DFT results

## Hf4CoNi3Si4 (Pm)
DFT-PBEsol results
theoretical E_gap: 0.00 eV

## Cd2Sn2S3Se (R3m)
hybrid DFT (HSE06) results
theoretical E_gap: 0.51 eV

## (110) MoPt2 surface (Immm), 13.5 Å thick film
hybrid DFT (HSE06) results
theoretical E_gap: 0.00 eV

## PtInSi2 (P4/nmm)
DFT (r2SCAN) results
theoretical E_gap: 0.00 eV

## Na2SrTeI2 (P4/nmm)
r²SCAN+rVV10 results
theoretical E_gap: 2.41 eV

## L11 PdPt (R-3m)
DFT (r2SCAN) results
theoretical E_gap: 0.00 eV

## La3Ru2Ge3 (C2/m), (010) biaxial strain, ε = -2%
DFT (r2SCAN) results
theoretical E_gap: 0.00 eV

## LiHfNO (Pmmn)
AM05 results
theoretical E_gap: 1.94 eV

## Ca6SiGe5 (C2)
DFT (r2SCAN) results
theoretical E_gap: 0.00 eV

## LaO2 (C2/m)
DFT-PBEsol results
theoretical E_gap: 3.32 eV

## Pt3Ni2In (P4/mmm), on the lattice of Pt3Ni2Au
PBEsol+DMFT results
theoretical E_gap: 0.00 eV

## AlB2-type yttrium disilicide, uniaxial strain ∥ [0001]: -0.8%
MN12-SX results
theoretical E_gap: 0.00 eV
measured: unstrained YSi2 (phase not stated): band gap 0 eV (metallic, no gap)

## MgGaAlS4 (Imma)
hybrid DFT (HSE06) results
theoretical E_gap: 1.89 eV

## Mg2Sc2Ni (I4/mmm), +2% biaxial strain in the (001) plane, other dimensions held
hybrid DFT (HSE06) results
theoretical E_gap: 0.00 eV

## zinc tungstate, thin film exposing the (001) face, approximately 8 Å in thickness, {101}-oriented in the parent tetragonal frame, selenium in place of the outermost oxygen
hybrid DFT (HSE06) results
theoretical E_gap: 0.69 eV

## arsenic selenide (R-3m)
hybrid DFT (HSE06) results
theoretical E_gap: 0.81 eV
measured: As2Se3 (P21/c): band gap 1.99 eV (single crystal, 10 K, electroabsorption)